[r²SCAN+SOC] Ca2BiIrO8 [Cmmm], n-type conduction (remark: The undoped crystal's own electrons and holes change the coefficient by 10 μV/K or more up to 10¹⁸ per cm³ at 300 K, up to 10²⁰ at 600 K and up to 10²¹ at 900 K, and the second set's often at heavier doping and lower temperature too. Those values, of which some even have their sign reversed, hang on the gap, and on giving electrons and holes the same relaxation time. r2SCAN usually makes a gap too narrow. HSE06 gives these bands a gap of 1.25 eV): 300 K Seebeck coefficient when doped to 1e+18 carriers per cubic centimeter = -725 μV K⁻¹, 300 K Seebeck coefficient when doped to 1e+19 carriers per cubic centimeter = -541 μV K⁻¹, 300 K Seebeck coefficient when doped to 1e+20 carriers per cubic centimeter = -346 μV K⁻¹, 300 K Seebeck coefficient when doped to 1e+21 carriers per cubic centimeter = -164 μV K⁻¹
[r²SCAN] VCu5Al2 [P4/mmm]: intraband plasma frequency = 3.63 eV, root-mean-square Fermi velocity = 5.60 ×10⁵ m/s, resistivity–mean free path product (ρλ) = 22.2 ×10⁻¹⁶ Ω m², plasma frequency along the direction where it is lowest = 2.94 eV, highest plasma frequency ω_p in any direction = 3.93 eV, best-axis ρλ = 19.0 ×10⁻¹⁶ Ω m²
[HSE] CdSe [Fm-3m]: volume per atom = 23 Å^3/atom; vs experiment: CdSe (P63mc): volume = 28.05 Å³/atom (diffraction)
[r²SCAN] CaRhSi2 [Cmcm]: Im ε_inter at ħω = 0.5 eV = 43, Im ε_inter at ħω = 0.75 eV = 26, Im ε_inter at ħω = 1 eV = 19, Im ε_inter at ħω = 1.25 eV = 19, Im ε_inter at ħω = 1.5 eV = 16, Im ε_inter at ħω = 2 eV = 9.5
[r²SCAN] Ba3AuGa [Fmmm]: gallium electric field gradient (V_zz) = -5.06 ×10²¹ V/m², η of the EFG at Ga = 0.40, Ga quadrupolar coupling magnitude = 20.9 MHz, highest nuclear quadrupole resonance frequency of gallium = 10.7 MHz
[r²SCAN] Y2Se2S [Cmcm]: volume per atom = 25 Å^3/atom
[r²SCAN+rVV10 shifted to the HSE06 gap] CsTlSnSe2 [C2/m]: refractive index at 589 nm for light polarized at 21° to a = 2.76, refractive index at 589 nm at 57° to the c axis = 2.82, index of refraction along b at a wavelength of 589 nm = 2.86
[r²SCAN] BaAg2SiS4 [I222]: B_0 = 45 GPa